Simulation summary

With HSE06, we obtain for a freestanding sheet of H2MgO2 an ionization potential of 5.75 eV.
Calculations on alpha-lithium antimonide with TASK yield a hole mass (harmonic mean over directions) of 0.527 m_e.
Calculations on Ti3Fe3CoAl (R3m) with r²SCAN yield a density of 6.68 g/cm³, an energy above competing phases of 9 meV/atom and a cohesive energy of 4.89 eV/atom.
With PBEsol with the coupling to phonons, we obtain for Sr2Pd3Ag (P6_3/mmc) a Sommerfeld coefficient γ of 6.48 mJ/(mol K²).
With HSE06, of the electrons alone, at long wavelengths, we obtain for SrHgO2 (R-3m) a birefringence of 0.257 and a refractive index of 1.816.
Calculations on KLiTe (P4/nmm) (at a pressure of 1 GPa) with vdW-DF-C09 yield a volume of 28.0 Å³ per atom. As measured, KLiTe (P4/nmm) at ambient pressure has a volume of 30.12 Å³/atom (diffraction).
Calculations on chalcopyrite AgAlS2 (I-42d) with the Wannier-Mott model (on r2SCAN's masses and permittivity) yield a radius of the exciton by the Wannier-Mott model of 14.5 Å and a binding energy of the exciton by the Wannier-Mott model of 0.093 eV.
Calculations on NaTl3Cl4 (Pm-3m) with r²SCAN yield an electronic permittivity of 3.75, a lowest optical vibration of -67 cm⁻¹ and a highest vibration at Γ, with the longitudinal shift of 180 cm⁻¹.
With r2SCAN+U, we obtain for Na2MoF6 (P4_2/mnm) a formation energy of -2.93 eV per atom.
Calculations on zinc-blende beryllium sulfide (F-43m) with PET-OMAD-S (machine-learned potential) yield a volume of 14.2 Å³ per atom.
With GFN1-xTB (tight binding), we obtain for SnSi4C5 (P3m1) a hole mass (harmonic mean over directions) of 1.085 m_e, a shear modulus (Hill average) of 121.4 GPa, a Young's modulus (Hill average) of 302.7 GPa, an elastic constant C11 of 398.8 GPa and an elastic constant C12 of 123.0 GPa.
Calculations on Na2P2O3S3 (P1) with HSE06 yield a calculated band gap of 5.27 eV.
Calculations on TaWMo2 (F-43m) with PBEsol yield a formation energy of -0.10 eV per atom.
Calculations on RbSnF3 (R3c) with r2SCAN, of the electrons alone, at long wavelengths yield a refractive index of 1.572 and a birefringence of 0.007.
Calculations on LiPbF3 (R3c) with an optimally tuned hybrid (PBE-based) yield a tuned share of exact exchange at short range of 38.2 % and a spread of the Wannier function that it's tuned on of 1.80 Å².
With r²SCAN, we obtain for Zn(SeCN)2 (I-4) a static dielectric constant of 4.5.
Calculations on KMg2Zn2P3 (R-3m) with r2SCAN+rVV10 yield a net magnetic moment of 0.00 μB per atom.
With r²SCAN, we obtain for MoGa2Al3 (P6_322) a volume of 15.2 Å³ per atom.
With r2SCAN+rVV10 with independent particles and HSE06's gap, where absorption reaches 1 per μm, we obtain for CsBr2Cl (R3m) (remark: by direct transitions alone, 0.27 eV above the indirect gap) a photon energy at which absorption reaches 1 per μm of 3.56 eV.
With r2SCAN+U, we obtain for RbBiO2 (C2/c) a net magnetic moment of 0.00 μB per atom.
Calculations on Ba2Ni2Ga3Al (Cm) with r²SCAN yield a net magnetic moment of 0.00 μB per atom.
Calculations on Lu3NCl6 (C2/m) with r2SCAN+rVV10 yield a calculated least direct gap of 4.08 eV.
Calculations on Cu2P2O7 (Imm2) with r²SCAN yield a net magnetic moment of 0.00 μB per atom.
Calculations on V(BF4)F (I-4) with r2SCAN+U yield a calculated least direct gap of 3.45 eV.
With Boltzmann equation in r2SCAN+rVV10, with Ga's mass set to 116.6, we obtain for GaZrS3 (P3m1) (temperature: 300, mass of: Ga, mass: 116.6) a share of the lattice thermal conductivity that is tunnelling between modes at 300 K by the Boltzmann equation in r2SCAN, with one element's mass changed of 1 %, a share of the heat-carrying phonons' scattering that is by four-phonon collisions at 300 K by the Boltzmann equation in r2SCAN, with one element's mass changed of 9 % and a free path beyond which half of the heat is carried at 300 K by the Boltzmann equation in r2SCAN, with one element's mass changed of 65.2 nm.
With r2SCAN+rVV10, we obtain for orthorhombic Bi2Se3 (Pnma) a net magnetic moment of 0.00 μB per atom.
Calculations on hexagonal lanthanum oxysulfide (+4.5% (0001) biaxial strain, out-of-plane dimension fixed) with LDA yield a hole mass (harmonic mean over directions) of 1.620 m_e.
With optB86b-vdW, we obtain for Ba2AlSi3 (Cm) a volume of 25.9 Å³ per atom.
With r²SCAN, we obtain for CsTlC4O4 (Cm) a volume of 17.7 Å³ per atom.
With PBE, we obtain for ThAgTl (P6_3mc) a density of 11.54 g/cm³, a cohesive energy of 3.77 eV/atom and a states at Fermi level of 0.45 per eV per atom.
Calculations on Zr3TlH5 (P4/nmm) (spin-restricted) with r2SCAN+rVV10 yield a volume of 11.6 Å³ per atom.
With r2SCAN+rVV10, we obtain for TlBr (Cmcm) a calculated band gap of 2.37 eV. Experiment gives TlBr (Pm-3m) a band gap of 2.7 eV.